Simulation summary

Calculations on delafossite CuYO2 (R-3m) (under biaxial strain of +2.4% in the (0001) plane, other dimensions fixed) with B3LYP yield a computed E_g^dir of 4.686 eV. Calculations on TiCu2Se2Te (Imm2) ((001)-plane biaxial strain: +1.5%) with r2SCANh yield a computed E_g^dir of 1.357 eV. Calculations on ordered In0.5Ga0.5S0.5Se0.5 (R3m) with HSEsol yield a computed E_g^dir of 1.401 eV. Calculations on MgSc2SiS6 (R-3) with DSH yield a computed E_g^dir of 2.549 eV. Calculations on Ag2SrSe2 (P-3m1) with N12-SX yield a computed E_g^dir of 1.422 eV. With DFT (PBEsol), we obtain for ordered In0.5Al0.5Se (P-1) a computed E_g^dir of 0.852 eV. Calculations on C6H8N8O8 (C2/m) (at p = 3 GPa) with r2SCAN+D3(BJ) yield a computed E_g^dir of 1.297 eV. With HSE06 hybrid DFT, we obtain for a thin film exposing the (110) face of CdSiSb2 (ca. 9 Å thick, in the ordered crystal's own setting, outermost Sb sites occupied by As) a computed E_g^dir of 0.998 eV. With mBEEF, we obtain for YCaKF6 (P-6) a computed E_g^dir of 8.380 eV. Calculations on bromellite (BeO) (+1.8% [0001]/[1-100] shear strain) with HSE06 hybrid DFT yield a computed E_g^dir of 9.486 eV. When unstrained BeO (wurtzite, P63mc) is measured, the band gap is 10.6 eV. With DFT-LDA, we obtain for TeP2O6F2 (P-3) ((0001)-plane biaxial strain: -0.5%) a computed E_g^dir of 3.925 eV. Calculations on Pb3ZnO4 (Amm2) with HSE06 hybrid DFT yield a computed E_g^dir of 1.422 eV and a median optical excitation energy of 6.022 eV. With HSE06 hybrid DFT, we obtain for AlInZn3Te6 (R3) a computed E_g^dir of 1.933 eV and a directional harmonic mean hole mass ⟨1/m_h*⟩⁻¹ of 0.388 m_0. With DFT (PBEsol), we obtain for the (010) facet of TiLi2O3 (C2/c) (film thickness 12.8 Å) a computed E_g^dir of 1.927 eV. With r2SCANh, we obtain for Ga3Al3S6TeSe2 (Cm) a computed E_g^dir of 1.754 eV. Calculations on ZrSrO3 (R-3c) with TPSS yield a computed E_g^dir of 3.892 eV.